Simulation summary

When conduction electrons in RhSSb [P2₁3, #198] is calculated with HSE06 + spin-orbit coupling, the maximum power factor per unit relaxation time (PF/τ) at 300 K is 19 ×10¹⁰ W/(m K² s), the maximum power factor per unit relaxation time (PF/τ) at 600 K is 54 ×10¹⁰ W/(m K² s) and the maximum power factor per unit relaxation time (PF/τ) at 900 K is 80 ×10¹⁰ W/(m K² s).

As measured, MoO3 (Pnma) has a volume of 12.68 Å³/atom (293 K, diffraction). We ran DFT-r2SCAN on MoO₃ [Pna2₁, #33] and found that its mean atomic volume is 14 Å^3/atom.

We ran DFT-HSE06 on Sr9Pb3Ir8O36 [R3] and found that its calculated bandgap energy is 1.7 eV.

When BaN2 [C2/c] is calculated with DFT-HSE06, the lowest q = 0 optical phonon frequency ν_opt (minus sign if imaginary) is 86.04 cm⁻¹.

We ran r²SCAN + spin-orbit coupling on CaCuScSe₃ [P2₁/m, #11] and found that its valence-band spin-splitting energy is 0.00 meV, its spin-splitting coefficient αVB is 0.00 eV Å, its spin-orbit-induced spin splitting in the conduction band is 0.00 meV and its spin-splitting coefficient α for conduction electrons is 0.00 eV Å.

When amorphous Fe76Ta13W11 is calculated with DFT-r2SCAN (remark: a learned potential made the glass), the cv (harmonic, 500 K) is 0.283 J/(g K) and the cv (harmonic, 600 K) is 0.285 J/(g K).

We ran DFT-r2SCAN on Al₄MgSr₂Zn₃ [P4̄m2, #115] and found that its spectral position of the reflectivity minimum is 520 nm and its R at the reflectance dip is 53 %.

We ran DFT-PBEsol on CNbSnW [P3̄m1, #164] and found that its lowest q = 0 optical phonon frequency ν_opt (minus sign if imaginary) is 55.45 cm⁻¹, its phonon-limited basal-plane resistivity at 300 K is 26.98 μΩ cm, its e-ph resistivity at 300 K (I ∥ c) is 51.79 μΩ cm, its total EPC strength λ is 0.671 and its electron MFP at 300 K is 3.917 nm.